Experimental results

Researchers measured AgScO2 (R-3m, hexagonal axes, 12 atoms per cell, powder) and found that its volume of the unit cell is 165.5 Å³.
Researchers measured FeSn (hexagonal, P6/mmm, 6 atoms per cell) and found that its volume of the unit cell is 107.7 Å³.
When C4H5 (Pbca, 72 atoms per cell, 150 K, diffraction) is measured, the volume of the unit cell is 703.6 Å³.
When VO2 (VO2 (R), rutile, P42/mnm, 6 atoms per cell) is measured, the volume of the unit cell is 59.11 Å³.
Researchers measured La11Mn3C18 (R-3, hexagonal axes, 192 atoms per cell, 295 K, diffraction) and found that its volume of the unit cell is 3231 Å³.
Researchers measured Rb2ReCl6 (Fm-3m, Z = 4, 5 K, powder X-ray diffraction) and found that its volume of the unit cell is 961 Å³.
Researchers measured CaMg(CO3)2 (dolomite, R-3, Z = 3, hexagonal axes) and found that its volume of the unit cell is 320.5 Å³.
Researchers measured Li2Si2O5 (orthorhombic, Ccc2, 36 atoms per cell, diffraction) and found that its volume of the unit cell is 404.2 Å³.